Simulation summary

According to r²SCAN, MnLi₂Br₄ (Cmmm) has a ρ_calc of 3.87 g cm⁻³, a decomposition energy ΔEd (compound minus competing phases) of 2 meV atom⁻¹ and an atomisation energy per atom of 3.20 eV per atom.
At the r²SCAN+U level, AgVF7 (P21/m) shows a magnetic moment per atom of 0.00 μB per atom.
According to r²SCAN, Tl2OsF6 (C2/m) has a theoretical Eg (direct) of 0.83 eV.
At the r²SCAN level, CN (Pnnm) (remark: without LO-TO splitting) shows a highest phonon wavenumber at q = 0 (without LO–TO splitting) of 1351 cm-1. Experimentally, CN (Pbca) has a highest zone-centre phonon of 2340 cm⁻¹ (20 K, Raman spectroscopy).
At the GGA-PBEsol level, Ta (Im-3m) shows a DOS near EF (about ±0.2 eV) of 1.305 states/eV per atom, a mean Fermi velocity ⟨vF⟩ of 6.122 10⁵ m/s, a Drude ħω_p (rms average over x, y and z) of 9.091 eV and a direction-averaged ρλ of 4.126 10⁻¹⁶ Ω m². As measured, Ta (Im-3m) has a plasma energy of 7.2 eV (295 K, Drude fit).
According to GGA-PBEsol, B₂AsSb (P4̄m2) (+1.2% biaxial strain in the (001) plane) has a lowest q = 0 optical phonon frequency ν_opt (minus sign if imaginary) of 153.8 cm-1.
According to GGA-PBE, N substituting for O in rhombohedral LaAlO3 (R-3c) (16.7% N) has a total spin magnetic moment of the cell of 1 μ_B and a maximum site-projected spin moment of 0.259 μ_B.
At the vdW-DF-cx level, Hg₃TeI (C2/m) shows a heat of formation of -0.09 eV per atom.